First-principles data

β-LiAl was studied in RPBE, where its electronic density of states near the Fermi level (within about 0.2 eV) equals 0.176 states/eV per atom and its average electron speed at the Fermi level equals 5.509 10⁵ m/s.

Within r²SCAN, TbNiSb2 [P4/nmm] is found to have an average volume per atom of 22.3 Å³ per atom.

Within PBEsol, GaAl2N3 [P3m1] ((0001) biaxial strain, ε_∥ = -3%, ε_⊥ = 0) is found to have an E_strain of 34.07 meV atom⁻¹ and an average in-plane normal stress (+ tensile, − compressive) of -17.37 GPa.

Within r²SCAN, La4Mn3O12 [Im-3m] is found to have a total magnetic moment per atom of 0.00 μB/atom.

Measurements on TlOH (phase not stated) find a density of 7.44 g/cm³ (298 K). Within r²SCAN+rVV10, TlOH [P21] is found to have a density of 7.71 g/cm^3, an energy above the convex hull of competing phases of -4 meV atom⁻¹ and an atomisation energy per atom of 3.40 eV/atom.

Within PBEsol, of the electrons alone, at long wavelengths, CoP2 [P21/c] is found to have an optical index n of 4.835 and a birefringence δ of 0.126.

In the lab, Li2Te (cF12, Fm-3m) at ambient pressure shows a = 6.51 Å. In the lab, Li2Te (fluorite, Fm-3m) at ambient pressure shows a density of 3.39 g/cm³ (X-ray). antifluorite Li2Te [Fm-3m] (external pressure of 1.5 GPa) was studied in PBEsol, where its lattice parameter a equals 6.342 Å, its density equals 3.685 g/cm^3, its mean nearest-neighbor separation equals 2.746 Å, its smallest first-neighbour distance of lithium equals 2.746 Å, its longest Li bond length in the first coordination shell equals 2.746 Å and its relative volume variation equals -4.847 %.

Within r²SCAN+U, RuVF8 [P-1] is found to have a density of 3.94 g/cm^3 and an energy above the convex hull of competing phases of 4 meV atom⁻¹.

PtAlSe [P21/c] was studied in r²SCAN, where its density equals 8.90 g/cm^3 and its atomisation energy per atom equals 4.70 eV/atom.

When ThTi2O6 (brannerite (monoclinic), C2/m) is measured, the highest zone-centre phonon is 765 cm⁻¹ (ceramic, Raman spectroscopy). Within HSE06, ThTi2O6 [P-31m] (remark: without LO-TO splitting) is found to have a highest phonon wavenumber at q = 0 (without LO–TO splitting) of 741 cm-1.

Within r²SCAN+U, Na3Fe6O10 [Cm] is found to have an average volume per atom of 11.1 Å³ per atom.

K4Te3 [R-3m] was studied in r²SCAN+rVV10, where its average volume per atom equals 42.4 Å³ per atom.

Within HSE06, BiSbSeS2 [R3m] is found to have a calculated minimum direct band gap of 1.12 eV.

CaPdF4 [I4/mcm] was studied in r²SCAN, with faces that a learned potential relaxed and DFT didn't, where its formation energy of a 5 nm nanoparticle from MLIP-relaxed slabs (no DFT relaxation) equals -2.751 eV/atom.

When GeSb4Te7 (P-3m1) is measured, the hole mass is 0.46 m_e (conductivity mass, strongly degenerate p-type). hexagonal GeSb4Te7 [P-3m1] was studied in r²SCAN+D4, averaged at 300 K, where its direction-averaged hole mass equals 0.14 mₑ.

TiRuAgAl [I-4m2] was studied in PBE, where its E_f equals -0.29 eV/atom.

Measurements on unstrained SiC (zincblende, F-43m) find an electron mass of 0.31 m_e. 3C-SiC [F-43m] ((001) biaxial strain, ε = +0.5%) was studied in GFN1-xTB (tight binding) (remark: doubtful: the result may have an error that comes from the set-up or the analysis), where its electron band mass equals 0.43 mₑ.

Mg2Ag [P-62m] was studied in PBE, where its density equals 4.33 g/cm^3, its energy above the convex hull of competing phases equals 10 meV atom⁻¹, its atomisation energy per atom equals 2.01 eV/atom and its DOS at E_F equals 0.34 per eV per atom.

Within HSE06, Cs2NaTlBr6 [Fm-3m] is found to have a calculated energy gap of 1.93 eV.

HfSnO4 [I41/amd] was studied in PBEsol, where its calculated energy gap equals 2.43 eV.

Within r²SCAN, CaTiGeO5 [P21/c] is found to have a density of 4.12 g/cm^3, an energy above the convex hull of competing phases of -16 meV atom⁻¹ and an atomisation energy per atom of 5.97 eV/atom.

a Hf2Zr3N5(100) slab [C2/m] (4.6 Å thick) was studied in MACE-MPA-0 (machine-learned potential), where its surface energy γ equals 2.49 J m⁻².

When Mn3O4 (I41/amd) is measured, the saturation moment per atom is 0.264 μB (body-centred tetragonal, 0 K). Within PBE, tetragonal spinel Mn3O4 is found to have a total magnetic moment per atom of 0.00 μB/atom.

Within PBE, In5Sn [R32] is found to have an E_f of 0.02 eV/atom.